Simulation summary

[r²SCAN] C4 Ca3 Fe4 La1 (I4mm, no. 107), -1% biaxial strain in the (100) plane: lowest ω_opt(Γ) (< 0 if imaginary) = 87.64 cm-1
[r2SCAN+rVV10] Ca2 Ge1 Se4 (Pnma, no. 62): conduction-band density-of-states effective mass = 1.8 m0, effective density of states at the conduction band edge at 300 K = 6.1e+19 cm^-3, splitting between the lowest and second-lowest conduction bands = 0.00 eV, hole mass = 1.4 m0, valence-band density-of-states effective mass = 2.4 m0, Nv at 300 K = 9.4e+19 cm^-3
[r2SCAN+U] Ba3 Li2 O6 U1 (C2/m, no. 12): mean Li Bader volume = 3.6 Å^3, mean Ba Bader volume = 32.9 Å^3, mean U Bader volume = 14.6 Å^3, mean O Bader volume = 17.2 Å^3
[evGW0@r2SCAN] antimony trifluoride (Ama2, no. 40), at 0.5 GPa: calculated energy gap = 7.3 eV [measured: SbF3 (Ama2) at ambient pressure: optical gap = 4.3 eV (UV-vis-NIR absorption edge)]